DFT results

r²SCAN+rVV10 gives C8H12Cl2N6O4 (C2/c) a volume of 9.0 Å³ per atom. r²SCAN+rVV10 predicts that C6H10CuN2O6S (P-1) has a volume of 9.9 Å³ per atom. DFT-PBEsol gives Pb2STe (I-42d) a volume of 40.1 Å³ per atom. DFT-r2SCAN predicts that Cu2O3 (Cmmm) has a volume of 9.9 Å³ per atom. DFT-r2SCAN predicts that SrPuNi2P2 (P-3m1) has a volume of 18.5 Å³ per atom. DFT-PBEsol predicts that MgZn2O3 (I-4m2) (+1% (001) biaxial strain) has a volume of 11.8 Å³ per atom. DFT-r2SCAN gives cubic YOF (F-43m) a volume of 13.0 Å³ per atom. Experimentally, YOF (R-3m) has a volume of 13.10 Å³/atom (diffraction). DFT-PBEsol predicts that MgS (P63mc) has a volume of 22.5 Å³ per atom. In the lab, MgS (Fm-3m) shows a volume of 17.61 Å³/atom (diffraction). DFT-r2SCAN predicts that SmOs4B4 (P42/n) has a volume of 12.7 Å³ per atom. PET-OMAD-S (machine-learned potential) gives CaNbP2 (R-3m) a volume of 18.8 Å³ per atom. DFT-r2SCAN predicts that Ba2PdAuP2 (P-6m2) (at p = 6 GPa) has a volume of 23.3 Å³ per atom. DFT-HSE06 predicts that Sb6WO12 (R-3) has a volume of 17.0 Å³ per atom. DFT-PBEsol gives Cr4BC (I422) a volume of 8.9 Å³ per atom. r²SCAN+rVV10 predicts that Nb2Ni3P4 (Pnma) has a volume of 14.0 Å³ per atom. PET-OMat-S (machine-learned potential) predicts that Mg3PN3 (P63/mmc) has a volume of 13.5 Å³ per atom. r²SCAN+rVV10 gives layered double perovskite Cs4CdSb2Cl12 a volume of 31.4 Å³ per atom. r²SCAN+SOC predicts that Cu2Zn3 (R-3m) has a volume of 12.7 Å³ per atom. optB88-vdW predicts that BaCd2 (P6/mmm) has a volume of 32.3 Å³ per atom. DFT-r2SCAN predicts that Mg2YbWO6 (R3) has a volume of 11.0 Å³ per atom. r²SCAN+rVV10 predicts that CuMgAlTe3 (P222) has a volume of 29.0 Å³ per atom. DFT-r2SCAN predicts that Zr6AlAs2 (P-62m) has a volume of 20.4 Å³ per atom. PET-OMat-S (machine-learned potential) gives D019 Fe3Sn a volume of 13.9 Å³ per atom. As measured, it has a volume of 13.98 Å³/atom (diffraction). r²SCAN+rVV10 gives Sr2AlSnSe5 (Cmc21) a volume of 26.6 Å³ per atom. MS2 gives Li3NiCoMnO6 (C2) a volume of 8.3 Å³ per atom. DFT-r2SCAN gives SrMoO4 (Cmcm) a volume of 16.6 Å³ per atom. Experiment gives SrMoO4 (I41/a) a volume of 14.64 Å³/atom (298 K, diffraction). MS-PBEl predicts that BaRh2In (R-3m) has a volume of 26.1 Å³ per atom. r²SCAN+rVV10 gives K2SeS5 (P1) a volume of 30.3 Å³ per atom. r²SCAN+rVV10 gives K2MgBr3F (Immm) a volume of 25.7 Å³ per atom. DFT-r2SCAN gives SrMnRuP2 (I-4m2) a volume of 18.3 Å³ per atom. r²SCAN+rVV10 gives Cs2TeS (Pnma) a volume of 40.2 Å³ per atom. DFT-r2SCAN gives CdZn4Te5 (I-4m2) a volume of 29.8 Å³ per atom. r²SCAN+rVV10 gives InAlBP3 (Cm) a volume of 18.5 Å³ per atom.